First-principles data

| Formula | Space group | Case | Method | Remark | Result | measured |
|---|---|---|---|---|---|---|
| Na₃AmSb₂ | P-3m1, No. 164 | - | r2SCAN+rVV10 | - | formation energy relative to the convex hull 46 meV atom⁻¹; cohesive energy per atom 2.60 eV/atom; density of states at the Fermi level 0.45 per eV per atom; bare Sommerfeld coefficient 6.36 mJ/(mol K²); mass density 5.66 g/cm^3; SOC-corrected formation energy -0.674 eV/atom | - |
| Nb2NiTe2Se4 | C2/m | - | r2SCAN+rVV10 | - | formation energy relative to the convex hull 121 meV atom⁻¹; cohesive energy per atom 4.44 eV/atom; density of states at the Fermi level 0.25 per eV per atom; bare Sommerfeld coefficient 5.22 mJ/(mol K²); mass density 6.26 g/cm^3; SOC-corrected formation energy -0.632 eV/atom | - |
| Co₅Ga₆ | Immm, No. 71 | - | r²SCAN | - | formation energy relative to the convex hull 11 meV atom⁻¹; cohesive energy per atom 3.88 eV/atom; density of states at the Fermi level 0.40 per eV per atom; bare Sommerfeld coefficient 10.3 mJ/(mol K²); mass density 8.68 g/cm^3 | - |
| MgZrAs₂Se₆ | P-3m1, No. 164 | - | PET-MAD, harmonic, at constant volume, on a structure that the potential relaxed and DFT didn't | - | constant-volume heat capacity C_V at 298 K (MLIP, harmonic approximation) 240 J/(mol K) | - |
| SrPtZn₄ | P-6m2, No. 187 | - | r²SCAN | - | formation energy relative to the convex hull 44 meV atom⁻¹; cohesive energy per atom 2.67 eV/atom; density of states at the Fermi level 0.51 per eV per atom; bare Sommerfeld coefficient 7.14 mJ/(mol K²); mass density 8.23 g/cm^3; SOC-corrected formation energy -0.429 eV/atom | - |
| SnSiO4 | Cmmm | - | LDA | - | frequency of the lowest Γ-point optical mode (negative values denote imaginary frequencies) 134.5 cm^-1; average linear thermal expansion coefficient at 300 K 3.752 ppm/K; Grüneisen coefficient at a temperature of 300 K 1.009; isobaric heat capacity at 300 K 100.92 J/(mol K); standard entropy at 298.15 K 82.86 J/(mol K) | - |
| FeRhPt₂ | P4/mmm, No. 123 | - | r²SCAN | - | formation energy relative to the convex hull 74 meV atom⁻¹; cohesive energy per atom 5.56 eV/atom; density of states at the Fermi level 0.66 per eV per atom; bare Sommerfeld coefficient 6.28 mJ/(mol K²); mass density 15.91 g/cm^3; SOC-corrected formation energy -0.186 eV/atom | - |
| Y6C2Te3S | C2/m | - | r²SCAN | - | formation energy relative to the convex hull 2 meV atom⁻¹; cohesive energy per atom 5.54 eV/atom; density of states at the Fermi level 0.34 per eV per atom; bare Sommerfeld coefficient 9.6 mJ/(mol K²); mass density 5.78 g/cm^3; SOC-corrected formation energy -1.396 eV/atom | - |
| SrRhAuGa2 | P4/nmm | - | r²SCAN | - | formation energy relative to the convex hull 15 meV atom⁻¹; cohesive energy per atom 3.98 eV/atom; density of states at the Fermi level 0.43 per eV per atom; bare Sommerfeld coefficient 5.00 mJ/(mol K²); mass density 8.67 g/cm^3; SOC-corrected formation energy -0.721 eV/atom | - |
| Ca₂(O₂)F₂ | C2/m, No. 12 | temperature: 300 | PET-OMAD, anharmonic (SCPH), at 300 K, on a structure that the potential relaxed and DFT didn't | - | SCPH atomic volume at 300 K using a machine learning interatomic potential 13.12 Å^3/atom; SCPH vibrational entropy S_vib at 300 K (MLIP) 129.6 J/(mol K) | - |
| ZrNb2O5 | R-3 | - | PET-OMat, harmonic, at constant volume, on a structure that the potential relaxed and DFT didn't | - | constant-volume heat capacity C_V at 298 K (MLIP, harmonic approximation) 156.0 J/(mol K) | - |
| Ba5Sr2In5 | R-3m | - | r²SCAN | - | formation energy relative to the convex hull 74 meV atom⁻¹; cohesive energy per atom 2.58 eV/atom; density of states at the Fermi level 0.68 per eV per atom; bare Sommerfeld coefficient 19.1 mJ/(mol K²); mass density 4.87 g/cm^3 | - |
| Si₂₆.₁Ca₉.₄Zr₅.₃O₃₃.₂N₂₆ glass | - | - | r2SCAN+rVV10 | a learned potential made the glass | vibrational contribution to the entropy at 300 K 1.76 k_B per atom; zero-point vibrational energy (ZPVE) 93.4 meV atom⁻¹ | - |
| Sc₂CrRh₅B₂ | P4/mbm, No. 127 | - | r²SCAN | - | formation energy relative to the convex hull 0.0 meV atom⁻¹; cohesive energy per atom 5.88 eV/atom; density of states at the Fermi level 0.33 per eV per atom; bare Sommerfeld coefficient 7.7 mJ/(mol K²); mass density 8.48 g/cm^3 | - |
| Nb₃Co₃Pt₂ | Pmm2, No. 25 | - | PBEsol+DMFT | - | Sommerfeld parameter γ 74.936 mJ/(mol K²) | - |
| Co₈Rh₃ | C2/m, No. 12 | - | PBEsol+DMFT | - | Sommerfeld parameter γ 109.92 mJ/(mol K²) | - |
| MoPtPdCu | F-43m | - | PBEsol+DMFT | - | Sommerfeld parameter γ 14.256 mJ/(mol K²) | - |
| CaCu₆O₈ | Fm-3m, No. 225 | - | r²SCAN | - | C_v(50 K) 33 J/(mol K); C_v(100 K) 106 J/(mol K); C_v(200 K) 228 J/(mol K); C_v(298 K) 291 J/(mol K); C_v(600 K) 350 J/(mol K); C_v(1000 K) 364 J/(mol K) | - |
| MnFeCo₆ | Amm2, No. 38 | - | r²SCAN | - | formation energy relative to the convex hull 10 meV atom⁻¹; cohesive energy per atom 4.64 eV/atom; density of states at the Fermi level 0.70 per eV per atom; bare Sommerfeld coefficient 13.20 mJ/(mol K²); mass density 8.49 g/cm^3 | - |
| Pd₄Ag₄Au | I4/mmm, No. 139 | - | r²SCAN | - | formation energy relative to the convex hull 9 meV atom⁻¹; cohesive energy per atom 3.56 eV/atom; density of states at the Fermi level 0.34 per eV per atom; bare Sommerfeld coefficient 7.29 mJ/(mol K²); mass density 12.03 g/cm^3; SOC-corrected formation energy -0.087 eV/atom | - |
| ZrNbFe₃Co | R3m, No. 160 | - | PBEsol+DMFT | not the ground state | Sommerfeld parameter γ 36.750 mJ/(mol K²) | - |
| CaAg₂In₅ | Immm, No. 71 | - | r²SCAN | - | formation energy relative to the convex hull 59 meV atom⁻¹; cohesive energy per atom 2.68 eV/atom; density of states at the Fermi level 0.33 per eV per atom; bare Sommerfeld coefficient 6.24 mJ/(mol K²); mass density 7.05 g/cm^3 | - |
| Co2Si | Pnma | (110) surface, 4.4 Å film | PBEsol+DMFT | - | Sommerfeld parameter γ 32.07 mJ/(mol K²) | - |
| Ag₃TiAl₄ | P4/mmm, No. 123 | fixed Ag₃CoAl₄ cell | PBEsol+DMFT | - | Sommerfeld parameter γ 6.096 mJ/(mol K²) | - |
| ScTi₂N₂ | Immm, No. 71 | - | PBEsol+DMFT | - | Sommerfeld parameter γ 6.940 mJ/(mol K²) | - |
| Hf3FeRh2GaAl2 | Imm2 | - | r²SCAN | - | formation energy relative to the convex hull 63 meV atom⁻¹; cohesive energy per atom 5.66 eV/atom; density of states at the Fermi level 0.39 per eV per atom; bare Sommerfeld coefficient 8.28 mJ/(mol K²); mass density 10.36 g/cm^3; SOC-corrected formation energy -0.701 eV/atom | - |
| ScZrV₂P₂ | I4mm, No. 107 | - | PBEsol+DMFT | - | Sommerfeld parameter γ 6.942 mJ/(mol K²) | - |
| LaCo₂Ga₂ | I4/mmm, No. 139 | - | r²SCAN | - | formation energy relative to the convex hull 145 meV atom⁻¹; cohesive energy per atom 4.16 eV/atom; density of states at the Fermi level 0.58 per eV per atom; bare Sommerfeld coefficient 6.85 mJ/(mol K²); mass density 7.39 g/cm^3 | - |
| Cr₃Mn₄ | I4/mmm, No. 139 | (101) slab, thickness t = 8.2 Å | PBEsol+DMFT | - | Sommerfeld parameter γ 41.370 mJ/(mol K²) | - |
| La4AuAsS2 | P2/m | - | r2SCAN+rVV10 | - | formation energy relative to the convex hull 79 meV atom⁻¹; cohesive energy per atom 5.59 eV/atom; density of states at the Fermi level 0.67 per eV per atom; bare Sommerfeld coefficient 12.72 mJ/(mol K²); mass density 6.75 g/cm^3; SOC-corrected formation energy -1.852 eV/atom | - |
| Al-doped Cu₃Sn (Al on 4/10 Sn sites) | - | - | r²SCAN | - | reaction volume change ΔV/V_0 (elements → compound) -7.23 %; heat of formation -0.0759 eV/atom; formation energy relative to competing phases 0.0204 eV/atom | - |
| NiPt | C2/m, No. 12 | - | r²SCAN | - | formation energy relative to the convex hull 35 meV atom⁻¹; cohesive energy per atom 5.26 eV/atom; density of states at the Fermi level 0.97 per eV per atom; bare Sommerfeld coefficient 4.58 mJ/(mol K²); mass density 16.04 g/cm^3; SOC-corrected formation energy -0.090 eV/atom | NiPt (P4/mmm): formation enthalpy = -19 kJ/mol, or -0.096 eV/atom (298 K, calorimetry); Pt0.5Ni0.5 (alloy, disordered fcc, Fm-3m): Sommerfeld coefficient = 12.81 mJ/(mol K²) (polycrystal, disordered, low-temperature specific heat) |